First-principles data

According to DFT-r2SCAN, CaY5 (space group Cm) has a resistivity times mean free path along worst axis of 124 ×10⁻¹⁶ Ω m².

At the DFT-HSE06 level, Cs2YbBr2F2 (space group I4/mmm) shows a theoretical band gap of 2.91 eV.

At the DFT-r2SCAN level, Y3Ni2Ga2 (space group Pbcm) shows a plasma frequency of 1.99 eV, a rms Fermi velocity of 1.98 ×10⁵ m/s, a resistivity times mean free path of 26.5 ×10⁻¹⁶ Ω m², a lowest plasma frequency of 1.93 eV, a highest plasma frequency of 2.07 eV and a resistivity times mean free path along best axis of 25.2 ×10⁻¹⁶ Ω m².

At the DFT-r2SCAN level, ScHfRhGa (space group P4mm) shows a formation energy of -0.75 eV per atom.

Experimentally, K2EuGeSe5 (P21/c) has a volume of 29.22 Å³/atom (167 K, diffraction). At the r2SCAN+rVV10 level, K2EuGeSe5 (space group P21/c) shows a volume of 28.4 Å³ per atom.

At the r2SCAN+rVV10 level, FrNbOBr4 (space group C2) shows a distance to the next valence band of 0.10 eV.

According to DFT-r2SCAN, CrCoIr2 (space group Cmcm) (remark: metallic, and in good metals electrons carry most of the heat) has a bulk over shear modulus of 1.85, a longitudinal sound speed of 5.06 km/s, a transverse sound speed of 2.84 km/s, a mean sound speed of 3.16 km/s, a Debye temperature of 399 K and a minimum lattice thermal conductivity of 1.1 W/(m K).

At the r2SCAN+rVV10 level, LiO(11-20) covered by TiRu(110) (remark: this method failed a lab check: work of separation) shows a work of separation of 6.52 J/m².